Calculated properties

HSE06 with spin–orbit coupling gives n-type carriers in Na3AgS2 (Ibam) a highest power factor over relaxation time (300 K) of 2.6 ×10¹⁰ W/(m K² s), a highest power factor over relaxation time (600 K) of 7.1 ×10¹⁰ W/(m K² s) and a highest power factor over relaxation time (900 K) of 13 ×10¹⁰ W/(m K² s).

the study of doping limits (r2SCAN, against HSE06's band edges) gives Cs2GeAs2 (Ibam) a n-type doping limit below the conduction-band bottom of -0.19 eV.

DFT-r2SCAN predicts that MgCo2Al9 (P6/mmm) has a field gradient Vzz (Mg) of -0.13 ×10²¹ V/m², a field gradient's asymmetry (Mg) of 0.00, a quadrupole coupling size (Mg) of 0.621 MHz, a highest NQR line (Mg) of 0.186 MHz, a field gradient Vzz (Co) of 0.62 ×10²¹ V/m² and a field gradient's asymmetry (Co) of 0.00.

DFT-PBEsol gives Cu2NiSn (P4/nmm) (remark: without LO-TO splitting) a highest zone-center phonon frequency of 233 cm-1.

DFT-HSE06 gives C7H10N2O2 (P-1) a calculated least direct gap of 4.52 eV and a calculated band gap with spin-orbit coupling of 4.48 eV.

DFT-PBEsol gives PtAg3 (Pm-3m) (remark: doubtful: the k-mesh, or the interpolation on it, may be too coarse) a density of states within about 0.2 eV of the Fermi level of 0.296 states/eV per atom and a mean Fermi velocity of 8.203 10⁵ m/s.

MACE-MPA-0 (machine-learned potential) predicts that Cs3Au2Br (P4/mmm) has a lowest optical phonon at the zone centre (negative if imaginary) of 19.83 cm⁻¹.

DFT-r2SCAN predicts that γ-lithium metaborate (at 600 K) has a frequency below which heat is carried in 100 nm grains (50%) of 189 cm-1 and a frequency below which heat is carried in 100 nm grains (90%) of 611 cm-1.

r2SCAN+rVV10 with HSE06 band edges gives a fluorine-on-selenium substitution (F_Se) in SiSeS (Cmmm) (in the growth that favours it most) a formation energy with Fermi level in mid gap of 1.65 eV.

DFT-r2SCAN predicts that B6Sb5P (P31m) (+1.5% shear strain between [11-20] and [0001]) (remark: doubtful) has a mean electronic relative permittivity of 10.55 and a long-wavelength refractive index (mean over directions) of 3.249.

DFT-HSE06 predicts that C8H4Cl12CuN6 (P-1) has a calculated least direct gap of 3.95 eV.

DFT-HSE06 predicts that arsenic monoselenide (P2_1/c) (carriers: electrons) has a least vertical distance from the electrons' band to the next, near its edge, in HSE06, up to 5 eV of 0.71 eV and a limited density-of-states mass of the electrons in HSE06 of 0.67 mₑ.

r2SCAN+rVV10 with HSE06 band edges predicts that tetragonal Ba4Sb2O(101) on a tetragonal BaTe3(101) substrate, lattice match 2 has a valence offset (film less substrate) of 0.947 eV and a conduction offset (film less substrate) of 0.521 eV.

DFT-r2SCAN predicts that MgAl2O4 (Cmcm) has a gap slope with pressure of 53.5 meV/GPa, a calculated gap slope with log volume of -11.7 eV, a calculated least direct gap slope with log volume of -11.7 eV and a hydrostatic bulk modulus of 218 GPa. Experiment gives it a bulk modulus of 219 GPa (powder, synchrotron X-ray diffraction in a diamond anvil cell).

DFT-r2SCAN gives Ru5Ir (P-62m) a shear modulus of 207 GPa, a Young's modulus of 519 GPa, a Poisson ratio of 0.25, a density of 14.2 g/cm³, a hydrostatic bulk modulus of 348 GPa and a universal anisotropy index of 0.05.

PET-OMAD-S (machine-learned potential) predicts that AgScGeS4 (I-4) (on the lattice of AgAlGeS4) (remark: without LO-TO splitting) has a highest zone-center phonon frequency of 390 cm-1.